Computed values

At the DFT (PBE) level, orthorhombic Ce2 Cr1 N3 (space group Immm, orthorhombic) shows a maximum on-site magnetic moment of 1.54 μ_B, a spontaneous magnetization of 0.00 T, an absolute DOS spin polarization at E_F of 0.0 % and a ferromagnetic stabilization energy relative to the lowest competing magnetic order of -125 meV per magnetic atom. According to r2SCAN meta-GGA, LiCu3VTe4 (space group P-43m) has a maximum on-site magnetic moment of 1.41 μ_B, a spontaneous magnetization of 0.05 T, an absolute DOS spin polarization at E_F of 100 % and a ferromagnetic stabilization energy relative to the lowest competing magnetic order of 12 meV per magnetic atom. At the DFT (PBE) level, CuCrO4 (space group Cmcm) shows a maximum on-site magnetic moment of 0.56 μ_B, a spontaneous magnetization of 0.00 T and a ferromagnetic stabilization energy relative to the lowest competing magnetic order of -27 meV per magnetic atom. According to r2SCAN meta-GGA, YbVO4 (space group F-43m) has a maximum on-site magnetic moment of 0.94 μ_B, a spontaneous magnetization of 0.07 T and a ferromagnetic stabilization energy relative to the lowest competing magnetic order of 0.0 meV per magnetic atom. At the DFT (PBE) level, hexagonal Cr1 Ga2 (space group P6/mmm, hexagonal) shows a maximum on-site magnetic moment of 2.94 μ_B, a spontaneous magnetization of 0.00 T, an absolute DOS spin polarization at E_F of 0.0 % and a ferromagnetic stabilization energy relative to the lowest competing magnetic order of -163 meV per magnetic atom. At the r2SCAN meta-GGA level, L12 MnZn₃ (space group Pm3̄m, cubic) shows a maximum on-site magnetic moment of 3.56 μ_B, a spontaneous magnetization of 0.00 T, an absolute DOS spin polarization at E_F of 0.0 % and a ferromagnetic stabilization energy relative to the lowest competing magnetic order of -39 meV per magnetic atom. Experiment gives MnZn3 (α) an ordered moment of 2.5 μB (for Mn, neutron diffraction). At the r2SCAN meta-GGA level, K5Ag3F12 (space group R-3) shows a maximum on-site magnetic moment of 0.79 μ_B, a spontaneous magnetization of 0.00 T and a ferromagnetic stabilization energy relative to the lowest competing magnetic order of -71 meV per magnetic atom. According to r²SCAN+rVV10, monoclinic Cl2 F2 Ru1 (space group P2₁/c, monoclinic) (remark: the magnetic order is undecided) has a maximum on-site magnetic moment of 1.06 μ_B, a spontaneous magnetization of 0.00 T and a ferromagnetic stabilization energy relative to the lowest competing magnetic order of -1 meV per magnetic atom. At the r2SCAN meta-GGA level, Heusler Co₂FeGa shows a maximum on-site magnetic moment of 2.95 μ_B, a spontaneous magnetization of 1.32 T and an absolute DOS spin polarization at E_F of 6 %. In experiments on Co2FeGa (Fm-3m), the saturation moment per atom is 1.292 μB. At the r2SCAN meta-GGA level, tetragonal Cu1 Fe2 Mn2 (space group P4/mmm, tetragonal) shows a maximum on-site magnetic moment of 3.69 μ_B, a spontaneous magnetization of 0.93 T, an absolute DOS spin polarization at E_F of 26 % and a ferromagnetic stabilization energy relative to the lowest competing magnetic order of -121 meV per magnetic atom. According to r²SCAN+U, monoclinic Ba2 Co1 O6 Pt1 (space group C2/m, monoclinic) has a maximum on-site magnetic moment of 0.92 μ_B, a spontaneous magnetization of 0.00 T and a ferromagnetic stabilization energy relative to the lowest competing magnetic order of -4.1 meV per magnetic atom. At the r2SCAN meta-GGA level, CsCuF5 (space group Cmc21) shows a maximum on-site magnetic moment of 0.49 μ_B, a spontaneous magnetization of 0.10 T and a ferromagnetic stabilization energy relative to the lowest competing magnetic order of 0.0 meV per magnetic atom. According to r2SCAN meta-GGA, Zr2AuAl3 (space group P63/mmc) has a maximum on-site magnetic moment of 0.25 μ_B, a spontaneous magnetization of 0.09 T, an absolute DOS spin polarization at E_F of 37 % and a ferromagnetic stabilization energy relative to the lowest competing magnetic order of 8 meV per magnetic atom. According to r2SCAN meta-GGA, spinel CdCr₂S₄ (space group Fd3̄m, cubic) has a maximum on-site magnetic moment of 2.81 μ_B. In experiments on CdCr2S4 (Fd-3m), the ordered moment is 3 μB (normal cubic spinel, single crystal, for Cr, 2 K, SQUID magnetometry). According to r2SCAN meta-GGA, monoclinic Ba2 O7 Ru2 (space group C2, monoclinic) has a maximum on-site magnetic moment of 1.27 μ_B, a spontaneous magnetization of 0.00 T and a ferromagnetic stabilization energy relative to the lowest competing magnetic order of -243 meV per magnetic atom. At the r²SCAN+U+rVV10 level, triclinic Li5 Mo3 O10 V2 (space group P1, triclinic) shows a maximum on-site magnetic moment of 1.62 μ_B, a spontaneous magnetization of 0.00 T and a ferromagnetic stabilization energy relative to the lowest competing magnetic order of -161 meV per magnetic atom. At the DFT (PBEsol) level, tetragonal Mn2 P3 Sc3 (space group P4/nmm, tetragonal) (remark: the magnetic order is undecided) shows a maximum on-site magnetic moment of 1.64 μ_B, a spontaneous magnetization of 0.33 T, an absolute DOS spin polarization at E_F of 9 % and a ferromagnetic stabilization energy relative to the lowest competing magnetic order of 0.0 meV per magnetic atom. According to r²SCAN+U, hexagonal As1 Co1 K1 O4 (space group P6₃, hexagonal) has a maximum on-site magnetic moment of 2.50 μ_B, a spontaneous magnetization of 0.00 T and a ferromagnetic stabilization energy relative to the lowest competing magnetic order of -2 meV per magnetic atom. In the lab, As1 Co1 K1 O4 (R-3) shows a saturation moment per atom of 0.3143 μB (powder, in a saturating field, 2 K, SQUID magnetisation). At the r²SCAN+U+rVV10 level, K2MnTiCl6 (space group Pmc21) shows a maximum on-site magnetic moment of 4.46 μ_B, a spontaneous magnetization of 0.00 T and a ferromagnetic stabilization energy relative to the lowest competing magnetic order of -63 meV per magnetic atom. At the r²SCAN+U level, orthorhombic Li3 Mn1 O4 (space group Pmn2₁, orthorhombic) (remark: the magnetic order is undecided) shows a maximum on-site magnetic moment of 1.58 μ_B, a spontaneous magnetization of 0.28 T and a ferromagnetic stabilization energy relative to the lowest competing magnetic order of 0.0 meV per magnetic atom. At the DFT (PBE) level, MnFe3Si2 (space group P-3m1) shows a maximum on-site magnetic moment of 2.45 μ_B, a spontaneous magnetization of 0.54 T, an absolute DOS spin polarization at E_F of 99 % and a ferromagnetic stabilization energy relative to the lowest competing magnetic order of 8 meV per magnetic atom. At the DFT (PBE) level, CrSbS8 (space group P1) shows a maximum on-site magnetic moment of 2.46 μ_B, a spontaneous magnetization of 0.00 T and a ferromagnetic stabilization energy relative to the lowest competing magnetic order of -76 meV per magnetic atom. At the r²SCAN+U level, Ca2FeReO6 (space group P21/c) shows a maximum on-site magnetic moment of 3.44 μ_B, a spontaneous magnetization of 0.30 T and a ferromagnetic stabilization energy relative to the lowest competing magnetic order of 25 meV per magnetic atom. Measurements on Ca2FeReO6 (P21/c) find an ordered moment of 4.2 μB (monoclinic double perovskite, low-temperature phase 2, for Fe, 2 K, neutron powder diffraction) and a saturation moment per atom of 0.24 μB (double perovskite). According to r2SCAN meta-GGA, L21 MnFe₂P has a maximum on-site magnetic moment of 2.87 μ_B, a spontaneous magnetization of 0.00 T, an absolute DOS spin polarization at E_F of 0.0 % and a ferromagnetic stabilization energy relative to the lowest competing magnetic order of -7 meV per magnetic atom.